{"formula": "ZnCdC2O6", "sg": "R-3", "xc": "PBE", "maximum phonon frequency at Γ (simulation cell) [1/cm]": 1360, "excess enthalpy over a mechanical mixture of R-3c CdCO3 and R-3c ZnCO3 [meV per atom]": -0.054}
{"formula": "ordered AlP0.5Sb0.5", "sg": "Cm", "xc": "PET-OMat-S (machine-learned potential)", "maximum phonon frequency at Γ (simulation cell) [1/cm]": 404.1}
{"formula": "Sb2STe2", "case": "sheet", "xc": "PBEsol", "maximum phonon frequency at Γ (simulation cell) [1/cm]": 228.6}
{"formula": "tantalum (Ta)", "sg": "Im-3m", "xc": "PBEsol", "maximum phonon frequency at Γ (simulation cell) [1/cm]": 168.7, "ν_H": 0.353, "v_L (polycrystal) [km/s]": 4.207, "aggregate shear-wave velocity V_S [km/s]": 2.007, "θ_D^el [K]": 258.0, "observed": "Poisson's ratio 0.342 (fiber), longitudinal speed of sound 4.16 km/s (polycrystal), transverse speed of sound 2036 m/s (293 K), Debye temperature 230 K (calorimetric, low temperature)"}
{"formula": "zinc-blende aluminum arsenide", "sg": "F-43m", "xc": "PBE", "maximum phonon frequency at Γ (simulation cell) [1/cm]": 376.4}
{"formula": "zinc-blende aluminum phosphide", "xc": "PBEsol", "maximum phonon frequency at Γ (simulation cell) [1/cm]": 434.1}
{"formula": "Au", "sg": "Fm-3m", "xc": "PBEsol", "maximum phonon frequency at Γ (simulation cell) [1/cm]": 149.2, "ν_H": 0.434, "v_L (polycrystal) [km/s]": 3.284, "aggregate shear-wave velocity V_S [km/s]": 1.123, "θ_D^el [K]": 147.9, "observed": "Poisson's ratio 0.42, longitudinal speed of sound 3.24 km/s (293 K, hard drawn), transverse speed of sound 1.2 km/s (polycrystal, 295 K), Debye temperature 165 K (fcc)"}
{"formula": "face-centered cubic iridium", "xc": "PBE", "maximum phonon frequency at Γ (simulation cell) [1/cm]": 182.0, "ν_H": 0.240, "v_L (polycrystal) [km/s]": 5.418, "aggregate shear-wave velocity V_S [km/s]": 3.168, "θ_D^el [K]": 428.8, "observed": "Poisson's ratio 0.26, longitudinal speed of sound 5380 m/s (fcc, 293 K), transverse speed of sound 3.29 km/s (polycrystal), Debye temperature 420 K (cubic)"}